Computed values

| compound | space group | system | theory | remark | result | experiment |
|---|---|---|---|---|---|---|
| Hf₀.₇₄La₀.₂₆O₀.₉₁₆N₀.₆₃₆ glass | - | - | r2SCAN+rVV10 | a learned potential made the glass | harmonic heat capacity (500 K) 0.300 J/(g K); harmonic heat capacity (600 K) 0.309 J/(g K) | - |
| Ti2C | I41/amd | Li substituting for Ti, 1 in 16 | PBEsol | - | substitution energy 2.68 eV | - |
| ZrNiRhZn | I-4m2 | - | r2SCAN | - | nearest neighbours (Ni–Zn) 2.69 Å; nearest neighbours (Zr–Ni) 2.69 Å; nearest neighbours (Zr–Rh) 2.69 Å | - |
| Hf₅Y | P-62m, No. 189 | - | r2SCAN | - | permittivity at 633 nm (ε1) 4.7; permittivity at 633 nm (ε2) 25 | - |
| TlH₂AsO₄ | I-42d, No. 122 | - | HSE06 | - | calculated band gap 5.46 eV | - |
| Au₃Ge | Pm-3m, No. 221 | - | PET-OMAD-S (machine-learned potential) | - | lowest optical phonon at the zone centre (negative if imaginary) 29.75 cm⁻¹ | - |
| Cu₃TeS₃Cl | R3m, No. 160 | - | r2SCAN | without LO-TO splitting | highest zone-center phonon frequency 353 cm⁻¹ | highest zone-centre phonon = 359 cm⁻¹ (powder, Raman) |
| IrNi | C2/m, No. 12 | - | r2SCAN | - | plasma frequency 4.19 eV; rms Fermi velocity 2.90 ×10⁵ m/s; resistivity times mean free path 9.13 ×10⁻¹⁶ Ω m²; lowest plasma frequency 3.60 eV; highest plasma frequency 4.87 eV; resistivity times mean free path along best axis 6.98 ×10⁻¹⁶ Ω m² | - |